Simulation summary

formula & space group & case & functional & remark & result & experimental value \\
\hline
Pb2SeTe & C2/m & Sb_Pb (site 2 of 2), 1 out of 18 & DFT-LDA & doubtful: the cells may differ in a second way, such as a distortion that only some of them made, so their differences needn't come from the stated change & computed largest gap near E_F 0.531 eV & undoped PbSe0.5Te0.5 (alloy, Fm-3m): band gap = 0.3 eV (300 K, optical gap) \\
HfTiSi2O8 & Pm & S substituting for O (site 8 of 8), 1 in 32 & PBEsol+U & - & computed largest gap near E_F 2.197 eV; computed gap between the highest occupied and lowest unoccupied levels 2.197 eV & - \\
SrPtWO6 & P312 & F_i^{×}, supercell of 27 atoms & DFT (PBEsol) & doubtful & computed largest gap near E_F 1.508 eV & - \\
GeSi2 & Amm2 & Bi_Ge (next to 1 Ge and 3 Si), 1 out of 12 & DFT-LDA & - & computed largest gap near E_F 0.266 eV; computed gap between the highest occupied and lowest unoccupied levels 0.000 eV & - \\